Simulation summary

PET-OMAD, quasi-harmonic to first order, at constant pressure (on a structure that the potential relaxed and DFT didn't) predicts that TiMoP4 (space group Cm) has a Cp at 300 K (MLIP) of 129.0 J/(mol K).

PET-MAD, harmonic, on a structure that the potential relaxed and DFT didn't predicts that magnesium thioaluminate (MgAl2S4) (space group Pc, monoclinic) has an upper edge divided by lower edge of the lowest-frequency gap in the phonon spectrum computed with a machine-learning force field (1 without a gap) of 1.13, a ZPE (MLIP) of 51.1 meV per atom and a MLIP vibrational entropy S_vib at 298 K of 167.3 J/(mol K).

PBEsol, harmonic gives potassium zirconate (K2ZrO3) (space group C2/m, monoclinic) a ratio of upper to lower edge frequency of the lowest phonon band gap (PBEsol, 1 if no gap) of 1, a ZPE (PBEsol) of 51.0 meV per atom, a PBEsol vibrational entropy S_vib at 298 K of 145.8 J/(mol K) and a PBEsol harmonic phonon heat capacity CV at 298 K of 126.6 J/(mol K).

r2SCAN, quasi-harmonic to first order, at constant pressure, with the electrons' part, if any predicts that HoPdPb (space group P-62m, hexagonal) has a r2SCAN-calculated heat capacity Cp at 300 K of 76.2 J/(mol K).

PBEsol, quasi-harmonic to first order, at constant pressure gives SmTcPO (space group P4/nmm, tetragonal) a constant-pressure heat capacity at 300 K calculated with PBEsol of 88.4 J/(mol K).

harmonic phonons in HSE06 (as a correction to r2SCAN's) gives Cu6Hg3Sb4S12 (space group R3) a S_vib (298 K, HSE06) of 912 J/(mol K), a HSE06 harmonic constant-volume heat capacity CV at 298 K of 578 J/(mol K), a lowest phonon frequency at cell-doubling wavevectors (HSE06, negative if imaginary) of 28 cm^-1, an ω_upper/ω_lower of the lowest phonon gap (HSE06, 1 if none) of 1.46, an ω_max(Γ) (HSE06, no LO-TO splitting) of 358 cm^-1 and a HSE06 imaginary soft-mode frequency (most negative value, 0 if none) of 0 cm^-1.

r2SCAN+rVV10, harmonic gives KP8 (space group P1) a first phonon band gap edge ratio from r2SCAN (upper/lower, 1 when there is no gap) of 1.29, a zero-point energy EZP from r2SCAN phonons of 49.0 meV per atom and a S_vib(298 K, r2SCAN) of 249.3 J/(mol K).

a learned potential, harmonic, at constant volume, on a structure that the potential relaxed and DFT didn't gives SnIr2Se2S (space group Pm) (element: Sn) a harmonic phonon heat capacity at 298 K calculated with a machine-learned potential of 138.0 J/(mol K).

PET-OMAD-S (machine-learned potential) gives hexagonal magnesium diboride (MgB2) a min. optical phonon freq. at Γ (imag. as negative) of 326.8 cm^-1, a direction-averaged CLTE at 300 K of 5.572 ×10⁻⁶ K⁻¹, a linear thermal expansion coefficient perpendicular to the c axis at 300 K of 5.252 ×10⁻⁶ K⁻¹, a CTE ∥ c at 300 K of 6.212 ×10⁻⁶ K⁻¹, a macroscopic Grüneisen parameter at 300 K of 0.887 and a heat capacity at 300 K under constant pressure of 48.15 J/(mol K). In the lab, MgB2 (P6/mmm) shows a linear thermal expansion coefficient of 8.1 10⁻⁶/K, a linear thermal expansion coefficient of 5.4 10⁻⁶/K (in the basal plane, 250 K, neutron powder diffraction), a linear thermal expansion coefficient of 11.4 10⁻⁶/K (along c, 250 K, neutron powder diffraction) and a heat capacity of 11.59 cal/(mol K) (293 K).

PET-OMAD-S (machine-learned potential) predicts that wurtzite CdSe (space group P63mc) has a min. optical phonon freq. at Γ (imag. as negative) of 31.75 cm^-1, a direction-averaged CLTE at 300 K of 4.110 ×10⁻⁶ K⁻¹, a linear thermal expansion coefficient perpendicular to the c axis at 300 K of 3.196 ×10⁻⁶ K⁻¹, a CTE ∥ c at 300 K of 5.939 ×10⁻⁶ K⁻¹, a macroscopic Grüneisen parameter at 300 K of 0.444 and a heat capacity at 300 K under constant pressure of 48.24 J/(mol K). In the lab, it shows a linear thermal expansion coefficient of 3.8 10⁻⁶/K (300 K), a linear thermal expansion coefficient of 3.7 10⁻⁶/K (wurtzite, in the basal plane, 300 K), a linear thermal expansion coefficient of 2.9 10⁻⁶/K (hexagonal, along c) and a heat capacity of 48.8 J/(mol K) (300 K).

a learned potential, quasi-harmonic to first order, at constant pressure, on a structure that the potential relaxed and DFT didn't gives DyRhBi (space group P-62m, hexagonal) a Cp at 300 K (MLIP) of 75.0 J/(mol K).

PBEsol gives MgZnO2 (space group P3m1) a min. optical phonon freq. at Γ (imag. as negative) of 131.1 cm^-1, a direction-averaged CLTE at 300 K of 4.192 ×10⁻⁶ K⁻¹, a macroscopic Grüneisen parameter at 300 K of 0.616, a heat capacity at 300 K under constant pressure of 77.00 J/(mol K) and a S_298.15 of 75.84 J/(mol K).

PET-OMAD-S (machine-learned potential) gives B19 AuCd a direction-averaged CLTE at 300 K of 20.48 ×10⁻⁶ K⁻¹, a macroscopic Grüneisen parameter at 300 K of 2.967, a heat capacity at 300 K under constant pressure of 51.72 J/(mol K) and a S_298.15 of 97.94 J/(mol K). In experiments on AuCd (phase not stated), the standard entropy is 23.9 cal/(mol K) (298.15 K). In experiments on AuCd (phase not stated), the linear thermal expansion coefficient is 18.9 10⁻⁶/K (293 K).

PBEsol, harmonic gives Ca2YN2 (space group P-3m1, trigonal) a ratio of upper to lower edge frequency of the lowest phonon band gap (PBEsol, 1 if no gap) of 1, a ZPE (PBEsol) of 49.0 meV per atom, a PBEsol vibrational entropy S_vib at 298 K of 117.5 J/(mol K) and a PBEsol harmonic phonon heat capacity CV at 298 K of 107.5 J/(mol K).

PET-OMAD, quasi-harmonic to first order, at constant pressure (on a structure that the potential relaxed and DFT didn't) gives TaOsSb (space group F-43m, cubic) a Cp at 300 K (MLIP) of 72.0 J/(mol K).

PET-OMAD-S (machine-learned potential) gives ReSTe (space group F-43m, cubic) a min. optical phonon freq. at Γ (imag. as negative) of 85.88 cm^-1, a direction-averaged CLTE at 300 K of -0.920 ×10⁻⁶ K⁻¹, a macroscopic Grüneisen parameter at 300 K of -0.126, a heat capacity at 300 K under constant pressure of 67.92 J/(mol K) and a S_298.15 of 92.25 J/(mol K).

PBEsol predicts that Nb4Fe3RuSb4 (space group P-43m, cubic) has a direction-averaged CLTE at 300 K of 6.400 ×10⁻⁶ K⁻¹, a macroscopic Grüneisen parameter at 300 K of 1.628, a heat capacity at 300 K under constant pressure of 278.0 J/(mol K), a S_298.15 of 342.0 J/(mol K) and a birefringence n∥ − n⊥ relative to the optic axis of 0.000.

a learned potential, quasi-harmonic to first order, at constant pressure, on a structure that the potential relaxed and DFT didn't gives CaAgBi (space group Pnma, orthorhombic) a Cp at 300 K (MLIP) of 75.6 J/(mol K).

PBEsol, quasi-harmonic to first order, at constant pressure, with the electrons' part, if any gives LuB2C2 (space group P4/mbm, tetragonal) a constant-pressure heat capacity at 300 K calculated with PBEsol of 73.0 J/(mol K).

PBEsol, harmonic, at constant volume gives Zr2Cu (space group I4/mcm, tetragonal) a PBEsol harmonic phonon heat capacity CV at 298 K of 71.7 J/(mol K).

PET-OMAD-S (machine-learned potential) predicts that osmium diselenide (OsSe2) (space group Pa-3, cubic) has a min. optical phonon freq. at Γ (imag. as negative) of 110.3 cm^-1, a direction-averaged CLTE at 300 K of 7.864 ×10⁻⁶ K⁻¹, a macroscopic Grüneisen parameter at 300 K of 1.704, a heat capacity at 300 K under constant pressure of 70.32 J/(mol K) and a S_298.15 of 88.17 J/(mol K).

PBEsol gives hexagonal cadmium(II) sulfide (CdS) (pressurized to 1.5 GPa) a min. optical phonon freq. at Γ (imag. as negative) of 39.12 cm^-1, a macroscopic Grüneisen parameter at 300 K of 0.230, a heat capacity at 300 K under constant pressure of 46.06 J/(mol K) and a S_298.15 of 72.50 J/(mol K). Experimentally, CdS (P63mc) at ambient pressure has a heat capacity of 49.62 J/(mol K) (300 K). Experimentally, CdS (wurtzite, P63mc) at ambient pressure has a Grüneisen parameter of -0.8 (low-temperature limit, from thermal expansion) and a standard entropy of 71 J/(mol K) (298 K).

PET-OMAD-S (machine-learned potential) predicts that rock-salt rubidium bromide (RbBr) (space group Fm-3m, cubic) has a direction-averaged CLTE at 300 K of 43.26 ×10⁻⁶ K⁻¹, a macroscopic Grüneisen parameter at 300 K of 1.660, a heat capacity at 300 K under constant pressure of 52.60 J/(mol K) and a S_298.15 of 108.74 J/(mol K). When it is measured, the linear thermal expansion coefficient is 36.98 10⁻⁶/K (rock-salt, single crystal, 270 K, interferometry), the Grüneisen parameter is 1.47 (300 K), the heat capacity is 51.7 J/(mol K) (298 K) and the standard entropy is 108.3 J/(mol K) (298.2 K, heat capacity integration).

a learned potential, quasi-harmonic to first order, at constant pressure, on a structure that the potential relaxed and DFT didn't predicts that Tb2CdTl3 (space group P3m1, trigonal) has a Cp at 300 K (MLIP) of 151.8 J/(mol K).